DFT results

When F on O's site in Sr3GeO in Pnma (in the growth that favours it most) is calculated with r2SCAN+rVV10 with HSE06 band edges, the E<sub>f</sub>(q = +1, E<sub>F</sub> = E<sub>VBM</sub>) is 0.09 eV and the E<sub>f</sub>(q = 0, E<sub>F</sub> = E<sub>VBM</sub>) is 0.81 eV.

We ran DFT-r2SCAN on Mg<sub>2</sub>IrAu in Fm-3m, cubic and found that its ΔH<sub>f</sub> is -0.5 eV/atom.

When lead replacing bismuth in MgIn<sub>8</sub>Bi<sub>6</sub> in R-3, rhombohedral (1/12 substitution) is calculated with BEEF-vdW, the substitution energy E<sub>sub</sub> is 0.2 eV.

When Cu<sub>2</sub>MgO<sub>4</sub> in I4<sub>1</sub>/a, tetragonal (at a temperature of 300 K) is calculated with DFT-r2SCAN, the frequency at 50% cumulative lattice thermal conductivity is 78 cm⁻¹ and the frequency at 90% cumulative lattice thermal conductivity is 227 cm⁻¹.

Measurements on Nb3Sn (Pm-3n) find a volume of 18.33 Å³/atom (diffraction). When A15 Nb3Sn in Pm-3n is calculated with r2SCAN-L, the volume is 19 Å³ per atom.

We ran DFT-r2SCAN on KBaAlMoO<sub>6</sub> in F-43m, cubic and found that its volume is 12 Å³ per atom.

When Li<sub>2</sub>InAlS<sub>4</sub> in I-42m, tetragonal is calculated with DFT-PBEsol, the highest zone-center phonon frequency of the computed cell is 458.1 cm⁻¹.

When a statistically disordered mixed crystal of AlAs<sub>0.033</sub>N<sub>0.967</sub> in P6<sub>3</sub>mc, hexagonal is calculated with DFT-HSE06, the theoretical energy gap is 4.3 eV.

We ran r2SCAN shifted to the HSE06 gap on CuGe2P3 in Cc and found that its theoretical excess of the optical onset over the energy gap is 0.58 eV, its direct absorption onset at α = 10 μm⁻¹ is 1.88 eV, its direct absorption coefficient at 589 nm is 25 per μm and its η<sub>max</sub> of an ideal 0.5 μm thick solar cell (direct transitions only) is 13.2 %.

We ran DFT-r2SCAN on Gd<sub>2</sub>MoO<sub>6</sub> in I4<sub>1</sub>/acd, tetragonal and found that its total magnetic moment per atom is 0.0 μB/atom.

When EuTa2O6 in P4/mmm is calculated with DFT-r2SCAN, the DOS at E<sub>F</sub> is 0.26 per eV per atom.

We ran PBEsol+SOC on Co3V2O8 in P-1 and found that its max. atomic spin moment m<sub>s</sub> is 2.566 μ_B and its maximum absolute local orbital moment is 0.197 μ_B.

We ran DFT-r2SCAN on CsAcPdO<sub>3</sub> in C2/m, monoclinic and found that its cesium electric field gradient (V<sub>zz</sub>) is -11.5 ×10²¹ V/m², its EFG asymmetry parameter η at the Cs site is 0.11, its Cs quadrupolar coupling constant C<sub>Q</sub> (absolute value) is 0.953 MHz, its maximum cesium nuclear quadrupole resonance (NQR) frequency is 0.204 MHz, its actinium electric field gradient (V<sub>zz</sub>) is 14.8 ×10²¹ V/m² and its EFG asymmetry parameter η at the Ac site is 0.35.

When Mg<sub>4</sub>Pd<sub>2</sub>In<sub>3</sub> in C2/m, monoclinic is calculated with DFT-r2SCAN, the elastic constant C<sub>44</sub> is 46.0 GPa, the elastic constant C<sub>55</sub> is 18.8 GPa, the elastic constant C<sub>66</sub> is 38.3 GPa, the elastic constant C<sub>15</sub> is -10.1 GPa, the elastic constant C<sub>25</sub> is -0.9 GPa and the elastic constant C<sub>35</sub> is -12.5 GPa.

We ran G0W0 from r2SCAN on ferrous molybdate (FeMoO4) in P2/c, no. 13 (start: r²SCAN) and found that its CBM exchange splitting ΔE<sub>ex</sub> (G₀W₀/r²SCAN) is 0.00 eV and its VBM spin splitting from G0W0 with an r2SCAN starting point is 0.00 eV.

We ran DFT-HSE06 on the (110) facet of Ca<sub>2</sub>BiO<sub>2</sub>(AsO<sub>4</sub>) in Cmc2<sub>1</sub>, orthorhombic (outermost layer O, subsurface CaO, from the bulk band edges) and found that its surface EA is 1.5 eV.

When n-type conduction in Ca<sub>5</sub>Te<sub>4</sub>Se in Immm, orthorhombic is calculated with r2SCAN + spin-orbit coupling, the Seebeck coefficient α for a doping density of 1e+18/cm³ at 900 K is -632 μV/K, the Seebeck coefficient α for a doping density of 1e+19/cm³ at 900 K is -434 μV/K, the Seebeck coefficient α for a doping density of 1e+20/cm³ at 900 K is -242 μV/K and the Seebeck coefficient α for a doping density of 1e+21/cm³ at 900 K is -87 μV/K.

We ran HSE06 + spin-orbit coupling on Ba<sub>4</sub>VN<sub>4</sub> in P-1, triclinic and found that its ratio of electrical conductivity to relaxation time along the highest-conductivity axis at 300 K without doping is 0.0064 ×10¹⁸ per Ω m s, its ratio of electrical conductivity to relaxation time along the highest-conductivity axis at 600 K without doping is 0.54 ×10¹⁸ per Ω m s, its ratio of electrical conductivity to relaxation time along the highest-conductivity axis at 900 K without doping is 2.7 ×10¹⁸ per Ω m s, its undoped σ/τ along the second-best conducting axis at 300 K is 0.0019 ×10¹⁸ per Ω m s, its undoped σ/τ along the second-best conducting axis at 600 K is 0.15 ×10¹⁸ per Ω m s and its undoped σ/τ along the second-best conducting axis at 900 K is 0.79 ×10¹⁸ per Ω m s.

When Sc<sub>4</sub>TiRh<sub>5</sub> in P4/mmm, tetragonal is calculated with DFT-r2SCAN, the bulk modulus is 155 GPa.

We ran DFT-r2SCAN on MnFeHfN<sub>3</sub> in Pmm2, orthorhombic and found that its ΔH<sub>f</sub> is -0.9 eV/atom.

We ran r2SCAN+U+rVV10 on HgMnBr<sub>4</sub> in R-3m, rhombohedral and found that its μ_0M_s is 0.34 T.

When Na<sub>5</sub>AuO<sub>2</sub>Se in P4/mmm, tetragonal is calculated with DFT-r2SCAN, the Au–O nearest-neighbor distance is 2.00 angstrom, the Na–O nearest-neighbor distance is 2.26 angstrom and the Na–Se nearest-neighbor distance is 3.06 angstrom.

We ran r2SCAN+rVV10 on Nb2Sn3Pb in Fdd2 (remark: doubtful: it includes the strain energy of another functional's geometry) and found that its ΔH<sub>f</sub> is -0.1 eV/atom.

When CuNb<sub>2</sub>O<sub>6</sub> in C2, monoclinic is calculated with r2SCAN+U, the average volume of copper atoms by Bader partitioning is 8.6 Å³, the average volume of niobium atoms by Bader partitioning is 9.2 Å³ and the average volume of oxygen atoms by Bader partitioning is 12.2 Å³.

We ran r2SCAN+U on AgMnO<sub>3</sub> in Im-3, cubic and found that its μ_0M_s is 0.79 T and its degree of spin polarisation at the Fermi energy is 99 %.

We ran SevenNet-l3i5 (machine-learned potential) on NdRhIn<sub>2</sub> in Cmcm, orthorhombic and found that its lowest zone-centre optic mode frequency (negative when imaginary) is 57.17 cm⁻¹.

We ran DFT-r2SCAN on Pt2PdIn in I-4m2 and found that its volume is 16 Å³ per atom.

We ran r2SCAN+rVV10 on C18H12CrF6 in P-1 and found that its bulk modulus divided by modulus of rigidity is 2.13, its longitudinal sound velocity v<sub>L</sub> is 3.32 km s⁻¹, its speed of sound (transverse waves) is 1.79 km s⁻¹, its mean sound speed is 1.99 km s⁻¹, its Debye characteristic temperature is 278 K and its minimum lattice thermal conductivity is 0.84 W/m-K.

We ran DFT-r2SCAN on NaGa<sub>4</sub> in I4/mmm, tetragonal and found that its ⟨ε<sub>2</sub>^inter⟩ (800–2500 nm) is 18.

We ran AM05 on La<sub>2</sub>Ni<sub>2</sub>AlSi in P4mm, tetragonal and found that its volume is 20 Å³ per atom.

When fluorine replacing sulfur in HgCdS<sub>2</sub> in Pmn2<sub>1</sub>, orthorhombic (Wyckoff site 2a, x = 0, y = 0.42, z = 0.12) is calculated with DFT-HSE06, the (1+/0) level relative to the valence band maximum is 1.24 eV and the (1+/0) level's depth below the conduction band minimum is 0.00 eV.

When Zr<sub>4</sub>Zn<sub>2</sub>S in C2/m, monoclinic is calculated with DFT-r2SCAN, the density ρ is 6.45 g/cc, the energy relative to competing phases is 33 meV per atom, the cohesive energy is 4.79 eV/atom and the N(E<sub>F</sub>) is 0.87 per eV per atom.